Calculated properties

When CuSr$_2$LiO$_4$ (#123) (in the unit cell of LiSr$_2$AgO$_4$) is calculated with r²SCAN+D4, the lowest optical-branch frequency at the BZ center (negative for an imaginary mode) is 52.60 cm^-1. When AuCuRb$_2$C$_4$ (#47) (under 0.5 GPa pressure) is calculated with MACE-MPA-0 (machine-learned potential), the lowest optical-branch frequency at the BZ center (negative for an imaginary mode) is 34.05 cm^-1. When ordered Cs$_{0.5}$K$_{0.5}$F (#166) is calculated with PBEsol, the lowest optical-branch frequency at the BZ center (negative for an imaginary mode) is 70.37 cm^-1, the mean electronic dielectric constant ε$_∞$ is 2.272, the directionally averaged long-wavelength refractive index is 1.508 and the n$_e$ − n$_o$ is -0.017. When W$_2$Ta$_3$N$_5$ (#187) is calculated with PBEsol, the lowest optical-branch frequency at the BZ center (negative for an imaginary mode) is 74.41 cm^-1, the ab-plane electron-phonon resistivity at room temperature is 89.08 uOhm cm, the phonon-limited resistivity along the c axis at room temperature is 97.93 uOhm cm, the electron-phonon interaction constant lambda is 1.789 and the electron mean free path λ (300 K) is 2.330 nm. We ran PBEsol on Pd$_2$Nb (#71) and found that its lowest optical-branch frequency at the BZ center (negative for an imaginary mode) is 137.1 cm^-1. We ran PBEsol on Hf6Ag5Au (Cmm2) and found that its lowest optical-branch frequency at the BZ center (negative for an imaginary mode) is 48.52 cm^-1. We ran PBEsol on Hf2CuNi (Amm2) and found that its lowest optical-branch frequency at the BZ center (negative for an imaginary mode) is 97.41 cm^-1. We ran PBEsol on Li$_2$CsAs (#166) and found that its lowest optical-branch frequency at the BZ center (negative for an imaginary mode) is 32.24 cm^-1, its κ$_l$,avg (300 K) is 1.715 W/(m K), its phonon thermal conductivity κ$_{ph}$ in the plane normal to c at room temperature is 2.274 W/(m K), its c-axis lattice thermal conductivity at room temperature is 0.597 W/(m K) and its mean phonon thermal conductivity κ$_{ph}$ at room temperature, excluding phonon-isotope scattering is 1.732 W/(m K). When V4NbC4 (I4/m) is calculated with r²SCAN, the lowest optical-branch frequency at the BZ center (negative for an imaginary mode) is 147.3 cm^-1. When AlNbO4 (Pnc2) is calculated with HSE06, the lowest optical-branch frequency at the BZ center (negative for an imaginary mode) is 148.8 cm^-1. When Cu$_4$Ti$_3$ (#139) (under uniaxial strain of -1% in the [001] direction) is calculated with EAM (force field) (remark: doubtful: it relaxed to a cell whose proportions differ from the given one's by over 8%), the lowest optical-branch frequency at the BZ center (negative for an imaginary mode) is 99.46 cm^-1. We ran PBEsol on PtMo$_3$Se$_8$ (#148) and found that its lowest optical-branch frequency at the BZ center (negative for an imaginary mode) is 84.59 cm^-1. When TiNbC2 (Pmm2) (on the lattice of WNbC2) is calculated with r²SCAN, the lowest optical-branch frequency at the BZ center (negative for an imaginary mode) is -64.37 cm^-1. When YCsS$_2$ (#194) is calculated with r²SCAN, the lowest optical-branch frequency at the BZ center (negative for an imaginary mode) is 44.67 cm^-1. When CH$_2$N$_4$ (#1) is calculated with r²SCAN+D3(BJ), the lowest optical-branch frequency at the BZ center (negative for an imaginary mode) is 133.3 cm^-1. We ran r²SCAN on D03 AlCu$_3$ (uniaxial [111] strain of +1.5%, laterally clamped) and found that its lowest optical-branch frequency at the BZ center (negative for an imaginary mode) is 151.4 cm^-1. We ran CHGNet 0.3.0 (machine-learned potential) on AlB2-type TiB$_2$ (#191) (under uniaxial strain of -1.5% in the [11-20] direction) and found that its lowest optical-branch frequency at the BZ center (negative for an imaginary mode) is 223.5 cm^-1. When AuCa$_2$O$_2$Br (#166) (-4.5% biaxial strain in (0001), no Poisson relaxation) is calculated with PBEsol, the lowest optical-branch frequency at the BZ center (negative for an imaginary mode) is 79.48 cm^-1, the mean electronic dielectric constant ε$_∞$ is 4.797, the directionally averaged long-wavelength refractive index is 2.190 and the n$_e$ − n$_o$ is -0.124. We ran PBEsol on SnCd$_4$Se$_5$ (#139) and found that its lowest optical-branch frequency at the BZ center (negative for an imaginary mode) is 32.56 cm^-1. We ran r²SCAN on La4In3Ga (R-3m) and found that its lowest optical-branch frequency at the BZ center (negative for an imaginary mode) is 51.32 cm^-1. We ran r²SCAN on SnHfPb$_2$O$_6$ (#146) and found that its lowest optical-branch frequency at the BZ center (negative for an imaginary mode) is 85.09 cm^-1, its mean electronic dielectric constant ε$_∞$ is 4.274, its directionally averaged long-wavelength refractive index is 2.067 and its n$_e$ − n$_o$ is -0.108. When Zr$_2$Mg$_3$ (#166) is calculated with HISS, the lowest optical-branch frequency at the BZ center (negative for an imaginary mode) is 65.26 cm^-1. When F (#87) (under 1 GPa pressure) is calculated with PBEsol+D3(BJ), the lowest optical-branch frequency at the BZ center (negative for an imaginary mode) is -75.75 cm^-1. We ran HSE06 on Ti3Mn (Immm) (at 6 GPa) and found that its lowest optical-branch frequency at the BZ center (negative for an imaginary mode) is 95.09 cm^-1. When In$_2$Pt$_2$B (#71) is calculated with PBEsol, the lowest optical-branch frequency at the BZ center (negative for an imaginary mode) is 27.61 cm^-1. We ran rVV10 on α-MoTe$_2$ (under uniaxial strain of -1% in the [0001] direction) and found that its lowest optical-branch frequency at the BZ center (negative for an imaginary mode) is 24.48 cm^-1, its κ$_l$,avg (300 K) is 14.51 W/(m K), its phonon thermal conductivity κ$_{ph}$ in the plane normal to c at room temperature is 20.16 W/(m K), its c-axis lattice thermal conductivity at room temperature is 3.207 W/(m K) and its mean phonon thermal conductivity κ$_{ph}$ at room temperature, excluding phonon-isotope scattering is 15.44 W/(m K). Experiment gives unstrained MoTe2 (P63/mmc) a thermal conductivity of 2.5 W/(m K) (single crystal, along c, 300 K, TDTR) and a thermal conductivity of 19 W/(m K) (single crystal, in the basal plane, 300 K, beam-offset TDTR). When Cu$_2$BaO$_4$ (#88) is calculated with PBEsol, the lowest optical-branch frequency at the BZ center (negative for an imaginary mode) is 107.0 cm^-1. When NiRh$_2$LiC (#123) is calculated with r²SCAN, the lowest optical-branch frequency at the BZ center (negative for an imaginary mode) is -88.45 cm^-1. We ran HSE06 on Pb5S2Se2Te (R3m) (+2% uniaxial strain along [0001], other dimensions held) and found that its lowest optical-branch frequency at the BZ center (negative for an imaginary mode) is 19.69 cm^-1. When Tl2FeFCl3 (Immm) is calculated with PBEsol (remark: not the ground state), the lowest optical-branch frequency at the BZ center (negative for an imaginary mode) is 27.07 cm^-1. When ZnNa$_2$Cl$_4$ (#65) is calculated with PBEsol, the lowest optical-branch frequency at the BZ center (negative for an imaginary mode) is 74.65 cm^-1, the mean electronic dielectric constant ε$_∞$ is 2.746 and the directionally averaged long-wavelength refractive index is 1.657. We ran PET-OMAD-S (machine-learned potential) on B19 PtV and found that its lowest optical-branch frequency at the BZ center (negative for an imaginary mode) is 97.13 cm^-1.